{"compound": "NbMoTe4", "space_group": "P-3m1", "method": "GAM", "density of states within about 0.4 eV of the Fermi level [states/eV per atom]": 0.488}
{"compound": "Ca₂Ta₂O₇", "space_group": "Fd3̄m", "method": "DFT (r2SCAN)", "gap slope with pressure [meV/GPa]": 3.3, "calculated gap slope with log volume [eV]": -0.55, "calculated least direct gap slope with log volume [eV]": -0.55, "hydrostatic bulk modulus [GPa]": 164}
{"compound": "CsCl-type LuAu", "method": "DFT (r2SCAN)", "volume [Å³/atom]": 21.5, "measured": "volume 21.35 Å³/atom (diffraction)"}
{"compound": "LiBaSb", "space_group": "P6₃/mmc", "system": "Na_Li center, 1-in-8 replacement", "method": "DFT (r2SCAN)", "lattice constant a [Å]": 4.970, "lattice constant c [Å]": 9.140, "mean distance from the doped site to its 3 nearest neighbours [Å]": 2.970, "change in volume per atom [%]": 1.367}
{"compound": "Ti₂GaSi", "space_group": "Amm2", "method": "DFT (r2SCAN)", "resistivity times mean free path along worst axis [×10⁻¹⁶ Ω m²]": 24.3}
{"compound": "PdAg₂Zn₃", "space_group": "Cmmm", "method": "DFT (r2SCAN)", "permittivity at 633 nm (ε1)": -16, "permittivity at 633 nm (ε2)": 2.0}
{"compound": "HoNbO₄", "space_group": "C2/c", "system": "temperature: 600 K", "method": "DFT (r2SCAN)", "cubic forces at classical thermal displacements percent of harmonic": 20, "four phonon percent of heat carrying phonons scattering": 14, "tunnelling percent of conductivity": 22}
{"compound": "Ca₂Ti₆O₁₁N₂", "space_group": "Cm", "method": "DFT (r2SCAN)", "mean electron mass [m_e]": 1.90}
{"compound": "Rb2SrZn2S4", "space_group": "C2/m", "method": "r²SCAN+rVV10", "energy of formation [eV/atom]": -1.46}
{"compound": "Ca₄AgAuN₂", "space_group": "Amm2", "method": "hybrid DFT (HSE06)", "calculated band gap with spin-orbit coupling [eV]": 0.00}
{"compound": "A15 Ti₃Hg", "space_group": "Pm3̄n", "method": "DFT (r2SCAN)", "states at the Fermi level per eV per atom of its element (Ti 3d)": 0.94, "states at the Fermi level per eV per atom of its element (Hg 5d)": 0.056}
{"compound": "PtO(PO₄)", "space_group": "C2/c", "method": "DFT (r2SCAN)", "width of hyperbolic range [eV]": 0.26, "mean interband ε2 from 800 to 2500 nm": 5.7}